DFT results

GaCdCuS3 (#8) was studied in r2SCAN, where its Cu-projected ⟨ω_ph⟩ equals 112 cm⁻¹, its Cd-projected ⟨ω_ph⟩ equals 99 cm⁻¹, its Ga-projected ⟨ω_ph⟩ equals 176 cm⁻¹ and its S-projected ⟨ω_ph⟩ equals 268 cm⁻¹.
Within r2SCAN, Li2MgBr4 (Cmmm) is found to have a Li-projected ⟨ω_ph⟩ of 204 cm⁻¹, a Mg-projected ⟨ω_ph⟩ of 220 cm⁻¹ and a Br-projected ⟨ω_ph⟩ of 99 cm⁻¹.
Within r2SCAN, SnPd2 (#62) is found to have a Pd-projected ⟨ω_ph⟩ of 115 cm⁻¹ and a Sn-projected ⟨ω_ph⟩ of 133 cm⁻¹.
Within r2SCAN, strontium nitride (#148) is found to have a mean phonon frequency of 198 cm⁻¹, an equivalent Debye temperature for the first phonon frequency moment of 380 K, a width of the largest phonon bandgap of 22 cm⁻¹, a zero-point vibrational energy (ZPVE) of 36.8 meV atom⁻¹ and a constant-volume specific heat (Cv, 298 K) of 0.391 kJ/(kg K).
Within r2SCAN, TiTl2O3 (#62) is found to have a Tl-projected ⟨ω_ph⟩ of 59 cm⁻¹, a Ti-projected ⟨ω_ph⟩ of 347 cm⁻¹ and an O-projected ⟨ω_ph⟩ of 374 cm⁻¹.
hexagonal rubidium hexafluoromanganate(IV) was studied in r2SCAN+U, where its Rb-projected ⟨ω_ph⟩ equals 81 cm⁻¹, its Mn-projected ⟨ω_ph⟩ equals 383 cm⁻¹ and its F-projected ⟨ω_ph⟩ equals 301 cm⁻¹.
Within r2SCAN, beta-dicalcium silicate (#14) is found to have a Ca-projected ⟨ω_ph⟩ of 216 cm⁻¹, a Si-projected ⟨ω_ph⟩ of 596 cm⁻¹ and an O-projected ⟨ω_ph⟩ of 454 cm⁻¹.
manganese titanate-I was studied in r2SCAN+U, where its Mn-projected ⟨ω_ph⟩ equals 187 cm⁻¹, its Ti-projected ⟨ω_ph⟩ equals 321 cm⁻¹ and its O-projected ⟨ω_ph⟩ equals 428 cm⁻¹.
Within r2SCAN, CdAg2SiS4 (#121) is found to have an Ag-projected ⟨ω_ph⟩ of 67 cm⁻¹, a Cd-projected ⟨ω_ph⟩ of 92 cm⁻¹, a Si-projected ⟨ω_ph⟩ of 378 cm⁻¹ and a S-projected ⟨ω_ph⟩ of 260 cm⁻¹.
SnZrS3 (#62) was studied in r2SCAN+rVV10, where its Zr-projected ⟨ω_ph⟩ equals 153 cm⁻¹, its Sn-projected ⟨ω_ph⟩ equals 89 cm⁻¹ and its S-projected ⟨ω_ph⟩ equals 239 cm⁻¹.
strontium copper tellurate (#87) was studied in r2SCAN, where its Sr-projected ⟨ω_ph⟩ equals 131 cm⁻¹, its Cu-projected ⟨ω_ph⟩ equals 203 cm⁻¹, its Te-projected ⟨ω_ph⟩ equals 260 cm⁻¹ and its O-projected ⟨ω_ph⟩ equals 405 cm⁻¹.
NiPt2Ge (#69) was studied in r2SCAN, where its mean phonon frequency equals 139 cm⁻¹, its equivalent Debye temperature for the first phonon frequency moment equals 267 K, its width of the largest phonon bandgap equals 0 cm⁻¹, its zero-point vibrational energy (ZPVE) equals 25.9 meV atom⁻¹ and its constant-volume specific heat (Cv, 298 K) equals 0.183 kJ/(kg K).
Al2Mg2BaN4 (#8) was studied in r2SCAN, where its Ba-projected ⟨ω_ph⟩ equals 111 cm⁻¹, its Mg-projected ⟨ω_ph⟩ equals 342 cm⁻¹, its Al-projected ⟨ω_ph⟩ equals 400 cm⁻¹ and its N-projected ⟨ω_ph⟩ equals 505 cm⁻¹.
BaRu6O12 (P4/n) was studied in r2SCAN, where its mean phonon frequency equals 376 cm⁻¹, its equivalent Debye temperature for the first phonon frequency moment equals 721 K, its width of the largest phonon bandgap equals 92 cm⁻¹, its zero-point vibrational energy (ZPVE) equals 69.9 meV atom⁻¹ and its constant-volume specific heat (Cv, 298 K) equals 0.378 kJ/(kg K).
PbO (Pnma) was studied in r2SCAN+rVV10, where its Pb-projected ⟨ω_ph⟩ equals 87 cm⁻¹ and its O-projected ⟨ω_ph⟩ equals 324 cm⁻¹.
Within r2SCAN+rVV10, Mg2Ba3Sb4 (#12) is found to have a mean phonon frequency of 115 cm⁻¹, an equivalent Debye temperature for the first phonon frequency moment of 221 K, a width of the largest phonon bandgap of 44 cm⁻¹, a zero-point vibrational energy (ZPVE) of 21.4 meV atom⁻¹ and a constant-volume specific heat (Cv, 298 K) of 0.229 kJ/(kg K).
Within r2SCAN+rVV10, UBa3TlS6 (#167) is found to have a Tl-projected ⟨ω_ph⟩ of 47 cm⁻¹, a Ba-projected ⟨ω_ph⟩ of 83 cm⁻¹, a U-projected ⟨ω_ph⟩ of 116 cm⁻¹ and a S-projected ⟨ω_ph⟩ of 196 cm⁻¹.
cadmium oxide (#156) was studied in r2SCAN, where its mean phonon frequency equals 254 cm⁻¹, its equivalent Debye temperature for the first phonon frequency moment equals 488 K, its width of the largest phonon bandgap equals 140 cm⁻¹, its zero-point vibrational energy (ZPVE) equals 47.3 meV atom⁻¹ and its constant-volume specific heat (Cv, 298 K) equals 0.331 kJ/(kg K). Experiment gives CdO (cubic, Fm-3m) a Debye temperature of 415 K.
C8H16Au2N8Zn (#12) was studied in r2SCAN+rVV10, where its Zn-projected ⟨ω_ph⟩ equals 140 cm⁻¹, its Au-projected ⟨ω_ph⟩ equals 79 cm⁻¹, its C-projected ⟨ω_ph⟩ equals 758 cm⁻¹, its N-projected ⟨ω_ph⟩ equals 582 cm⁻¹ and its H-projected ⟨ω_ph⟩ equals 1739 cm⁻¹.
Within r2SCAN+U, melilite-type V2CoK2O7 is found to have a K-projected ⟨ω_ph⟩ of 119 cm⁻¹, a Co-projected ⟨ω_ph⟩ of 204 cm⁻¹, a V-projected ⟨ω_ph⟩ of 411 cm⁻¹ and an O-projected ⟨ω_ph⟩ of 423 cm⁻¹.
3R-niobium disulfide was studied in r2SCAN+rVV10, where its mean phonon frequency equals 252 cm⁻¹, its equivalent Debye temperature for the first phonon frequency moment equals 483 K, its width of the largest phonon bandgap equals 0 cm⁻¹, its zero-point vibrational energy (ZPVE) equals 46.9 meV atom⁻¹ and its constant-volume specific heat (Cv, 298 K) equals 0.417 kJ/(kg K). Experiment gives it a Debye temperature of 361 K (3-layer polytype, powder, calorimetric, relaxation calorimetry).
Within r2SCAN, Ba2NO6H3 (#189) is found to have a Ba-projected ⟨ω_ph⟩ of 100 cm⁻¹, a N-projected ⟨ω_ph⟩ of 925 cm⁻¹, a H-projected ⟨ω_ph⟩ of 1566 cm⁻¹ and an O-projected ⟨ω_ph⟩ of 373 cm⁻¹.
Within r2SCAN, ordered PtSe0.5S0.5 (#115) is found to have a Pt-projected ⟨ω_ph⟩ of 124 cm⁻¹, a Se-projected ⟨ω_ph⟩ of 227 cm⁻¹ and a S-projected ⟨ω_ph⟩ of 352 cm⁻¹.
Within r2SCAN, NiAs-type CuSn (P63/mmc) is found to have a Cu-projected ⟨ω_ph⟩ of 150 cm⁻¹ and a Sn-projected ⟨ω_ph⟩ of 107 cm⁻¹.